Calculations on tetragonal Tl3BiSe4 (space group I4/mmm) with r2SCAN yield a DOS near E_F (about ±0.2 eV) of 0.439 states/eV per atom.
Calculations on orthorhombic SrCa2RhO5 (space group Immm) with r2SCAN yield an absolute value of the nuclear quadrupole coupling constant of calcium of 1.77 MHz, a frequency of the uppermost Ca NQR line of 0.345 MHz, a main component V_zz of the EFG tensor at Rh of 8.56 ×10²¹ V/m² and an EFG asymmetry (Rh) of 0.29.
Calculations on Mg2TaNb2O8 (space group P-1) with r2SCAN yield a crystal binding energy relative to isolated atoms of 6.45 eV/atom, a density of 6.18 g/cm3 and an E_coh with spin-orbit coupling of 6.41 eV/atom.
Calculations on K2Sn2S5 (space group C2/c) with HSE06, with r²SCAN's spin-orbit correction yield a calculated band gap energy E_g of the photodiode material of 2.40 eV.
Calculations on Ag2HgSnTe2Se2 (space group C2) with r²SCAN+rVV10 yield a DOS at the Fermi level (SOC included) of 0.006 per eV per atom.
Calculations on conduction-band electrons in orthorhombic SrTiO3 (space group Imma) with r²SCAN + SOC yield a peak relaxation-time-normalized power factor at 300 K of 27 ×10¹⁰ W/(m K² s), a peak relaxation-time-normalized power factor at 600 K of 69 ×10¹⁰ W/(m K² s) and a peak relaxation-time-normalized power factor at 900 K of 110 ×10¹⁰ W/(m K² s).
Calculations on a H_i center in orthorhombic HfO2 (space group Pca21) (in the growth limit that most favours this defect) with r²SCAN with HSE06 band edges yield a defect formation energy of the +1 charge state for E_F at the valence band edge of -1.76 eV and a defect formation energy of the -1 charge state for E_F at the valence band edge of 6.04 eV.
With r2SCAN, we obtain for VMn3Rh4 (space group Pmmm) a V atomic magnetic moment μ(V) of 0.19 Bohr magnetons.
With r2SCAN, we obtain for trigonal CaLaMg2Ge2 (space group P-3m1) a number of 4p electrons per germanium atom in filled states of 4.0 and a Ge 4p-band center vs. E_F (occupied states) of -2.46 eV.
With r2SCAN, we obtain for tetragonal AlP (space group P42/mnm) (T/K = 600) a 100 × F_cubic/F_harmonic at classical thermal displacements of 24, a 100 × τ_4ph⁻¹/τ_total⁻¹ for heat-carrying modes of 17 and a 100 × κ_C/(κ_P + κ_C) of 1.
Calculations on rhombohedral ordered Sr0.5Ba0.5S0.5Se0.5 (space group R3m) with PBEsol yield a lowest zone-center optical phonon frequency (negative if imaginary) of 85.57 cm^-1, a κ_l,avg (300 K) of 4.388 W/(m K), a phonon thermal conductivity perpendicular to the c-axis at 300 K of 4.433 W/(m K), a phonon thermal conductivity along the c-axis at 300 K of 4.299 W/(m K) and an average lattice thermal conductivity of the isotopically pure crystal at 300 K of 4.442 W/(m K).
With BEEF-vdW, we obtain for Ni substituting for Co (site 3 of 3) in Mn2Fe9Co5 (space group P4/mmm) (1 in 10) (remark: doubtful: it includes the strain energy of another functional's geometry) a substitutional energy of 0.36 eV.
Calculations on WIr on diamond(111) with r2SCAN yield a γ_int of 3.49 J/m2.
With r2SCAN, we obtain for monoclinic Ag2HgGeS4 (space group Pc) (remark: signs depend on the cell's orientation) a linear electro-optic coefficient r53 of -3.38 pm/V, a linear electro-optic coefficient r31 of -3.16 pm/V, a linear electro-optic coefficient r51 of -2.98 pm/V and a linear electro-optic coefficient r33 of -0.33 pm/V.
Calculations on tetragonal Ca3BN3 (space group P4/mmm) with HSE06 yield a calculated band-gap energy of 1.42 eV.
With r2SCAN, we obtain for Ti8PtAu3 (space group P4/mmm) a PDOS(E_F) of titanium 3d orbitals per eV per atom of Ti of 0.43, a PDOS(E_F) of platinum 5d orbitals per eV per atom of Pt of 0.26 and a PDOS(E_F) of gold 5d orbitals per eV per atom of Au of 0.081.
With optB88-vdW, we obtain for monoclinic HgCN2 (space group P21/c) (under 4 GPa pressure) (remark: doubtful) a m_e* of 0.55 mₑ.
With non-SCC DFTB (tight binding), we obtain for pyrite-type SiO2 (space group Pa-3) a lowest zone-center optical phonon frequency (negative if imaginary) of 371.1 cm^-1.
With HSE06 + SOC, we obtain for trigonal Se a Seebeck coefficient α at 900 K without doping of -69 μV/K.
With r2SCAN, we obtain for tetragonal Y4CoIn3 (space group P4/mmm) an optical dielectric constant (real part, 633 nm) of 1.8 and an absorptive part ε_2 of the complex permittivity for 633 nm light of 19.
Calculations on hexagonal Mn3MoN4 (space group P63/mmc) with r2SCAN yield a highest magnetic moment on any atom of 3.72 Bohr magnetons and a ferromagnetic stabilization energy relative to the lowest competing magnetic order of -159 meV per magnetic atom.
Calculations on triclinic BaFe(SeO4)2 (space group P-1) (T/K = 300) with r²SCAN+U yield a phonon thermal conductivity along the a axis of 2.2 W/(m K), a κ_L along b of 2.3 W/(m K) and a lattice part of the thermal conductivity along c of 1.6 W/(m K).
With r²SCAN+rVV10 shifted to the HSE06 gap, we obtain for hexagonal SrAgSb (space group P63/mmc) an ordinary-ray index of refraction at a wavelength of 589 nm of 4.54 and a refractive index along the c axis at 589 nm of 4.32.
With r2SCAN, we obtain for La7Zn (space group Fm-3m) a main component V_zz of the EFG tensor at Zn of 0.00 ×10²¹ V/m².
With r2SCAN, we obtain for La3BC2Br2 (space group Pnma) a main component V_zz of the EFG tensor at B of -2.43 ×10²¹ V/m², an EFG asymmetry (B) of 0.09, an absolute value of the nuclear quadrupole coupling constant of boron of 2.38 MHz and a frequency of the uppermost B NQR line of 1.19 MHz.
With GW (G0W0 from r²SCAN), we obtain for orthorhombic Zn2PN3 (space group Cmc21) a calculated direct gap E_g^dir of 5.24 eV, a QP renormalization factor Z_VBM of 0.79, a Z_CBM of 0.83, a calculated E_g^SOC of 4.42 eV and a calculated direct gap E_g,dir with spin-orbit coupling included of 5.24 eV. When it is measured, the band gap is 3.7 eV (powder, diffuse reflectance).
With r2SCAN, we obtain for cubic YScNiCu (space group F-43m) an optical dielectric constant (real part, 633 nm) of 0.63 and an absorptive part ε_2 of the complex permittivity for 633 nm light of 10.
Calculations on Bi2Sb2Te3 (space group R-3m) with r²SCAN+rVV10, at 300 K with vibrations yield an equilibrium volume at 300 K (r2SCAN + phonons) of 33.86 Å^3/atom.
Calculations on monoclinic C2H5Cl (space group P21/c) with r²SCAN+rVV10 yield a ΔE(VB1–VB2) of 0.00 eV.
Calculations on trigonal LiTlRuBr6 (space group P312) with r²SCAN+rVV10 yield a number of 6s electrons per thallium atom in filled states of 1.9, a mean energy of the filled thallium 6s states measured from the valence band edge of -3.88 eV, a number of 6p electrons per thallium atom in filled states of 0.9, a number of 4d electrons per ruthenium atom in filled states of 6.5, a mean energy of the filled ruthenium 4d states measured from the valence band edge of -2.98 eV and a number of 4p electrons per bromine atom in filled states of 5.3.
Calculations on Ba6SrIn2 (space group C2/m) with r2SCAN (remark: metallic, and in good metals electrons carry most of the heat) yield a Pugh ratio (K/G) of 1.69, a longitudinal sound velocity of 2.28 km s⁻¹, a transverse elastic wave velocity v_t of 1.31 km s⁻¹, a Debye velocity of 1.46 km s⁻¹, a θ_D of 117 K and a minimum lattice thermal conductivity of 0.20 W/(m K).
Calculations on orthorhombic K2PtSeS (space group Imm2) with HSE06 yield a calculated direct gap E_g^dir of 2.85 eV, a calculated E_g^SOC of 2.15 eV and a calculated direct gap E_g,dir with spin-orbit coupling included of 2.69 eV.